Computed values

1. ScO(OH) (scandium oxide hydroxide) (R3m): r²SCAN calculated bandgap 5.3 eV
2. MgZnSe2 (P3m1): GW (G0W0 from PBE) calculated bandgap 2.8 eV
3. Nb2MoB2 (Cmmm): GGA-PBE calculated bandgap 0.0 eV
4. GaOI (P4/nmm): HSE calculated bandgap 1.1 eV
5. HfMoSi4 (P4/mmm): GGA-PBEsol calculated bandgap 0.0 eV
6. YbPbTe2 (R-3m): GGA-PBE (remark: 4f levels left out) calculated bandgap 1.4 eV
7. Ba2SeCl2 (P-3m1): HSE calculated bandgap 4.3 eV
8. KVO3 (Pbcm): HSE calculated bandgap 4.6 eV; vs measured: band gap 3.1 eV (powder, 295 K, diffuse reflectance)
9. Li3SeF (Pm-3m): HSE calculated bandgap 5.1 eV
10. B3 beryllium sulphide: GW (G0W0 from PBE) calculated bandgap 4.4 eV; vs measured: band gap 5.5 eV
11. La2Yb (P-3m1): r²SCAN calculated bandgap 0.0 eV
12. Ca3BiS3Br3 (R-3m): HSE calculated bandgap 1.5 eV
13. MoAu2Al7 (I4/mmm): r²SCAN calculated bandgap 0.0 eV
14. RbLi2Bi (Fm-3m): HSE calculated bandgap 1.0 eV
15. Ga2AlN3 (Cmc21): HSE calculated bandgap 4.0 eV; vs measured: Ga2AlN3 (alloy, P63mc): band gap 4.09 eV (film, photoluminescence peak)
16. WMoGeSi3 (P4mm): GGA-PBEsol calculated bandgap 0.0 eV